Measured properties

compound, source, unit cell volume [Å³]
"CaMoO4 (scheelite, I41/a, 24 atoms per cell, 623 K, X-ray powder diffraction)", measured, 316
"SmAsTe (Pnma, Z = 4, 153 K)", measured, 311
"Fe2MnSi (L2_1, Fm-3m, 16 atoms per cell)", measured, 182
"BaDy2CoO5 (Immm, Z = 2, diffraction)", measured, 251
"Cu3SbSe4 (tetragonal, I-42m, Z = 2)", measured, 360
"CuF2 (P21/c, Z = 2, diffraction)", measured, 69
"C8H6ClNO4 (P-1, 40 atoms per cell, 293 K, diffraction)", measured, 454
"MnBr2 (CdCl2 type, R-3m, hexagonal axes, Z = 3)", measured, 245
"NiS2 (Pa-3, Z = 4, synchrotron powder XRD)", measured, 183
"ZrSiO4 (I41/amd, Z = 4, diffraction)", measured, 263